First-principles data

1. ZrSn4O10 (P-1): DFT-r2SCAN compression modulus 208 GPa
2. NpOsSi (Pnma, orthorhombic): DFT-r2SCAN total magnetic moment per atom 0.0 μB per atom
3. Ru$_3$RhAl$_4$(100) (I4/mmm, tetragonal), 10.5 Å thick layer: DFT-r2SCAN (remark: doubtful) electronic density of states near the Fermi level (within about 0.2 eV) 0.654 states/eV per atom
4. ScPtP (Pnma, orthorhombic): HSE06 + spin-orbit coupling intrinsic σ/τ along the a axis at room temperature 23 ×10¹⁸ per Ω m s, intrinsic σ/τ along the a axis at 600 K 25 ×10¹⁸ per Ω m s, intrinsic σ/τ along the a axis at 900 K 28 ×10¹⁸ per Ω m s, σ$_{bb}$/τ at zero doping and T = 300 K 31 ×10¹⁸ per Ω m s, σ$_{bb}$/τ at zero doping and T = 600 K 34 ×10¹⁸ per Ω m s, σ$_{bb}$/τ at zero doping and T = 900 K 40 ×10¹⁸ per Ω m s
5. Ti$_3$Ge$_2$ (P4/mbm, tetragonal): DFT-r2SCAN n(Ti 3d) per atom summed over filled states 3.0, Ti 3d-band center vs. E$_F$ (occupied states) -1.48 eV, n(Ge 4s) per atom summed over filled states 1.3, Ge 4s-band center vs. E$_F$ (occupied states) -9.24 eV, n(Ge 4p) per atom summed over filled states 3.1, Ge 4p-band center vs. E$_F$ (occupied states) -3.26 eV
6. TbCu4Al8 (I4/mmm): phonons alone in r²SCAN, at 300 K electronic mean free path ℓ at room temperature from r²SCAN, with any spin–orbit coupling correction included 13.8 nm, phonon-limited electrical resistivity at room temperature 13.47 μΩ·cm
7. AgPdO$_2$ (C2/m, monoclinic): r²SCAN shifted to the HSE06 gap calculated offset of the absorption onset above the band gap 0.75 eV, photon energy at which the direct absorption coefficient reaches 10 μm⁻¹ 2.44 eV, linear absorption coefficient (direct transitions, 589 nm) 0.79 per μm, ideal solar cell efficiency η (thickness L = 0.5 μm, direct absorption) 12.1 %
8. Ni$_5$Cu$_3$In$_4$ (P3m1, trigonal), at 12 GPa: CHGNet 0.3.0 (machine-learned potential) volume 13 Å^3/atom
9. TlLa2NiO6 (P21/c): r²SCAN+U spin splitting between the valence band edges 0.72 eV, E$_{CBM}$(opposite spin) − E$_{CBM}$ 1.15 eV
10. EuCdGeS$_4$ (Ama2, orthorhombic): r²SCAN+rVV10 Eu spin magnetic moment m$_s$ 6.82 Bohr magnetons
11. MnV$_3$S$_8$ (P6$_3$mc, hexagonal): DFT-r2SCAN mean onsite force constant of the manganese atoms 162 N/m, mean onsite force constant of the vanadium atoms 154 N/m, mean onsite force constant of the sulfur atoms 129 N/m
12. Lu$_4$MgGe$_4$ (Pnma, orthorhombic): r²SCAN, harmonic max. phonon freq. (r2SCAN) 291 cm-1, min. cell-doubling phonon freq. (r2SCAN, imaginary as negative) 26 cm-1, ratio of upper to lower edge energy of the lowest-energy phonon gap with the r2SCAN meta-GGA (taken as 1 if gapless) 1.06, RMS displacement of Ge along one axis at 0 K (r2SCAN) 0.0416 Å, average vibrational frequency of Ge (r2SCAN) 155 cm-1, average force constant of the Ge atoms from the r2SCAN meta-GGA 113 N/m
13. Ba$_2$NiSi$_3$ (P$\bar{6}$2m, hexagonal): DFT-r2SCAN a-axis resistivity at room temperature 240 μΩ·cm, resistivity ρ$_c$ at room temperature 21 μΩ·cm
14. trigonal ZnCuYAs2 (No. 156), free holes: HSE06 + spin-orbit coupling max. power factor/τ (Seebeck magnitude ≥ 100 μV/K, T = 300 K) 3.9 ×10¹⁰ W/(m K² s), max. power factor/τ (Seebeck magnitude ≥ 100 μV/K, T = 600 K) 16 ×10¹⁰ W/(m K² s), max. power factor/τ (Seebeck magnitude ≥ 100 μV/K, T = 900 K) 37 ×10¹⁰ W/(m K² s)
15. ZnGaAlSeTe$_3$ (P1, triclinic): HSE12 lowest Γ-point phonon frequency excluding acoustic modes (imaginary reported as negative) 65.27 cm-1
16. La2Ni2Al (C2/c), (001) surface, ending in half a plane of Al over La: DFT-r2SCAN surface formation energy 1.2 J/m2
17. NaAgFeF6 (P42nm): r²SCAN+U spin splitting between the valence band edges 0.50 eV, E$_{CBM}$(opposite spin) − E$_{CBM}$ 2.43 eV
18. α-gallium oxide (R$\bar{3}$c, rhombohedral), uniaxially strained by +3% along [1$\bar{1}$00]: DFT-PBEsol lowest Γ-point phonon frequency excluding acoustic modes (imaginary reported as negative) 146.1 cm-1, average high-frequency dielectric constant 4.505, mean long-wavelength refractive index 2.122; vs measured: Ga2O3 (R-3c): refractive index 2.01 (film, 269 nm, at 633 nm, spectroscopic ellipsometry); unstrained Ga2O3 (α, corundum, R-3c): electronic permittivity 3.69
19. LaTiSi3 (P63/mmc): DFT-r2SCAN plasma frequency 2.99 eV, √⟨v_F²⟩ 4.89 ×10⁵ m/s, ρλ 29.1 ×10⁻¹⁶ Ω m², minimum plasma frequency 2.96 eV, maximum plasma energy ħω_p 3.04 eV, electrical resistivity times electron mean free path (ρ·λ) for transport along the best axis 28.7 ×10⁻¹⁶ Ω m²
20. Ge$_2$SeS (R3m, rhombohedral): r²SCAN + spin-orbit coupling spin splitting of the valence band 49 meV, valence-band linear Rashba/Dresselhaus spin-splitting coefficient 0.33 eV Å, conduction band spin-splitting energy 25 meV
21. MgZn$_3$O$_4$ (Cm, monoclinic): DFT-r2SCAN electron effective mass m* 0.26 mₑ
22. Ba2As6O11 (P1): DFT-r2SCAN formation energy from the elements -1.8 eV atom⁻¹
23. SrCCl (C2/m, monoclinic): r²SCAN shifted to the HSE06 gap refractive index approximately perpendicular to (001) at a wavelength of 589 nm 1.75, b-axis refractive index at 589 nm 1.75, refractive index at 589 nm in a direction 6° from the a axis 1.89
24. K4ZnPu3O12 (Im-3m): r²SCAN+U absolute value of the spin moment μ$_S$ at the Pu site (SOC included) 1.87 Bohr magnetons
25. YAg$_3$P$_2$S$_8$ (C2/c, monoclinic), n-type conduction: HSE06 + spin-orbit coupling Seebeck coefficient α for a doping density of 1e+18/cm³ at 600 K -654 μV/K, Seebeck coefficient α for a doping density of 1e+19/cm³ at 600 K -456 μV/K, Seebeck coefficient α for a doping density of 1e+20/cm³ at 600 K -264 μV/K, Seebeck coefficient α for a doping density of 1e+21/cm³ at 600 K -92 μV/K
26. RbTlZn$_2$As$_2$ (P$\bar{3}$m1, trigonal): PET-OMat-S (machine-learned potential) (remark: without LO-TO splitting) highest phonon wavenumber at q = 0 (without LO–TO splitting) 224 cm-1
27. In$_2$AlGaS$_4$ (P1, triclinic): DFT-r2SCAN formation energy from the elements -0.8 eV atom⁻¹
28. Pd$_3$AuB (Amm2, orthorhombic): DFT-r2SCAN density of states at the Fermi level 0.33 per eV per atom
29. BeAl2Po4 (I-4): r²SCAN + spin-orbit coupling spin splitting of the valence band 16 meV, valence-band linear Rashba/Dresselhaus spin-splitting coefficient 0.97 eV Å, conduction band spin-splitting energy 19 meV, spin-splitting coefficient α$_{CB}$ 1.1 eV Å
30. AgVF5 (C2/c): r²SCAN+U total magnetic moment per atom 0.0 μB per atom
31. NaLiIn$_2$I$_4$ (P2/m, monoclinic): DFT-HSE06 calculated E$_g$^dir 2.81 eV, calculated energy gap including spin-orbit interaction 2.05 eV, calculated direct gap E$_g$,dir with spin-orbit coupling included 2.70 eV
32. NaTl2PaS4 (P2/m): r²SCAN+rVV10 average Bader charge of Na 0.86 e, average Bader charge of Tl 0.61 e, average Bader charge of Pa 2.31 e, average Bader charge of S -1.10 e